Computed values

Formula & Symmetry & System & Functional & Remark & Result & measured \\
\hline
rock salt HfN & - & - & GGA-PBEsol & - & lattice parameter a 4.501 Å; volumetric mass density 14.02 g/cc; nearest-neighbor distance averaged over all atoms 2.251 Å; shortest Hf–neighbor distance in the first coordination shell 2.251 Å; longest Hf–neighbour distance in the first coordination sphere 2.251 Å & a = 4.518 Å (fcc), density = 14 g/cm³ (theoretical density) \\
LiGaSe2 & I-42d & - & HSE & - & calculated E_g 3.2 eV & band gap = 3.3 eV (powder, diffuse reflectance) \\
ordered Sb2S1.5Se1.5 & Pmn2_1 & nanosheet, 1 layer & PBE+D3(BJ) & - & cleavage energy E_cl 0.6 J/m² & - \\
KClO4 & P6_222 & - & r²SCAN & - & volumetric mass density 1.93 g/cc; energy above the convex hull of competing phases 53 meV/atom; cohesive energy (E_coh) 2.96 eV/atom & KClO4 (orthorhombic, Pnma): density = 2.52 g/cm³ \\
delafossite CuInO2 & R-3m & - & GGA-PBEsol & - & volume 14 Å^3/atom & volume = 13.60 Å³/atom (diffraction) \\
lithium barium tantalum selenide (LiBaTaSe4) & I-4 & - & r2SCAN with spin-orbit coupling & - & α_R (CBM, r2SCAN) 0.18 eV Å; fraction of the CBM spin texture along a single axis (r2SCAN) 50 %; overall proportion of CBM spin polarization along one axis from r2SCAN 50 %; valley splitting Δ_v of the valence band edge at the r²SCAN level 0.000 meV & - \\
γ-TiAl & P4/mmm & +1.5% biaxial strain in the (001) plane & PET-MAD-S 1.6 (machine-learned potential) & - & frequency of the lowest Γ-point optical mode (negative values denote imaginary frequencies) 287.8 cm⁻¹ & - \\
Li4GeO3(O2) & Pm & - & r²SCAN & - & net spin moment 0.0 μ_B/atom & - \\
MgGeN2 & R-3m & - & GGA-PBE & - & volume 10 Å^3/atom & - \\
wolframite-type MnMoO4 & P2/c & - & HSE & - & formation enthalpy -2.0 eV/atom & MnMoO4 (C2/m): formation enthalpy = -284.8 kcal/mol (298 K, solution calorimetry) \\
rhombohedral BaTiO3 & R3m & - & GGA-PBEsol & - & frequency of the lowest Γ-point optical mode (negative values denote imaginary frequencies) 163.4 cm⁻¹; in-plane (⊥ c) lattice thermal conductivity at 300 K 5.688 W m-1 K-1 & BaTiO3 (P4mm): thermal conductivity = 5 W/(m K) (single crystal, in the basal plane, 300 K, steady state) \\
AlB2-type VB2 & P6/mmm & - & GGA-PBEsol & without LO-TO splitting & top zone-centre optical mode 934 cm⁻¹ & - \\
tetragonal LaC2 & I4/mmm & - & r²SCAN & - & DOS within ~0.2 eV of E_F 0.322 states/eV per atom; ⟨v_F⟩ 7.549 10⁵ m/s & - \\
La2ZnO2Te2 & P-4m2 & - & GW (G₀W₀@r2SCAN) & - & calculated E_g 2.9 eV & - \\
Li2TbTl & Fm-3m & - & GGA-PBEsol & 4f moments left out & net spin moment 0.0 μ_B/atom & - \\
silver aluminum tin telluride (AgAlSnTe4) & I-4 & - & r2SCAN+rVV10 & - & net spin moment 0.0 μ_B/atom & - \\
iridium nitride (Ir2N) & Fm-3m & - & MACE-MPA-0 (machine-learned potential) & without LO-TO splitting & top zone-centre optical mode 165 cm⁻¹ & - \\
hafnium titanium carbide (Hf2TiC3) & Immm & - & GGA-PBEsol & - & Θ_D (elastic) 608.9 K & - \\
graphite (C) & P63/mmc & -4.5% uniaxial strain along [11-20] & DFT-LDA & - & calculated E_g 0.0 eV & unstrained C (graphite, P63/mmc): band gap = 0.0 eV (0 K) \\
magnesium lead sulfide (Mg3PbS4) & Pm-3m & - & r²SCAN & - & volumetric mass density 4.159 g/cc; nearest-neighbor distance averaged over all atoms 2.732 Å; lattice parameter a 5.463 Å; mean Pb–neighbor distance (6 nearest neighbors) 2.732 Å; mean Mg–neighbor distance (6 nearest neighbors) 2.732 Å & - \\
sodium germanide (Na3Ge) & P6_3/mmc & - & GGA-PBE & - & volume 28 Å^3/atom & - \\
Tl2CdGeTe4 & I-42m & - & AFQMC on cohesion (with the RPA's size correction) & - & cohesive energy from auxiliary-field quantum Monte Carlo 2.74 eV/atom; fraction of the cohesive energy due to electron correlation 58 % & - \\
tetragonal WSi2(0 0 1) surface & - & 11.7 Å film & GGA-PBEsol & - & DOS within ~0.2 eV of E_F 0.505 states/eV per atom & - \\
scandium indium nitride (Sc2InN) & P6_3/mmc & - & r2SCAN+rVV10 & - & formation enthalpy -1.4 eV/atom & - \\
Cs3NaSn4 & C2/c & - & GGA-PBE & - & net spin moment 0.0 μ_B/atom & - \\
Ag-Li compound AgLi & I4_1/amd & on the lattice of AgAl & GGA-PBE & - & DOS within ~0.2 eV of E_F 0.329 states/eV per atom; ⟨v_F⟩ 8.716 10⁵ m/s & - \\
ordered PdHg0.5Zn0.5 & P4/mmm & - & GGA-PBEsol & - & volume 15 Å^3/atom & - \\
HgPSe2S & P-1 & - & HSE & - & calculated smallest direct gap 2.10 eV & - \\
c-BP & - & -1.5% biaxial strain in the (111) plane & GFN1-xTB (tight binding) & - & calculated E_g 2.0 eV & unstrained BP (adamantine, F-43m): band gap = 2.0 eV (300 K) \\
Zr-Pd-Cu-Bi compound ZrPdCuBi & F-43m & - & r²SCAN & - & net spin moment 0.0 μ_B/atom & - \\
Co-Ni-Pd-Zn compound Co2Ni2PdZn5 & P4/mmm & - & r²SCAN & - & calculated E_g 0.0 eV & - \\
BaZnAsF & P4/nmm & - & r2SCAN+rVV10 & - & formation enthalpy -2.1 eV/atom & - \\